First-principles data

[r2SCAN, from the optical spectrum] δ′-niobium nitride (P6_3/mmc): Drude plasma frequency = 3.10 eV [expt.: NbN (Fm-3m): plasma energy 9.15 eV (film, Drude-Lorentz fit to a published dielectric function)]
[r2SCAN, from the optical spectrum] InNaO (Cmcm): Drude plasma frequency = 2.87 eV
[r2SCAN+rVV10, from the optical spectrum] Be5Zr (P6/mmm): Drude plasma frequency = 3.59 eV
[r2SCAN, from the optical spectrum] Al2Ca3Si4 (P-62m): Drude plasma frequency = 3.85 eV
[r2SCAN, from the optical spectrum] InMg2 (Pnma): Drude plasma frequency = 6.62 eV
[r2SCAN, from the optical spectrum] BaGe3 (I4/mmm): Drude plasma frequency = 4.48 eV
[r2SCAN, from the optical spectrum] SrMg3Tl (I4mm): Drude plasma frequency = 5.43 eV
[PBEsol, from the optical spectrum] Zn2Pd6SiP (P4mm), wavelength: 532, thickness: 10: Drude plasma frequency = 5.28 eV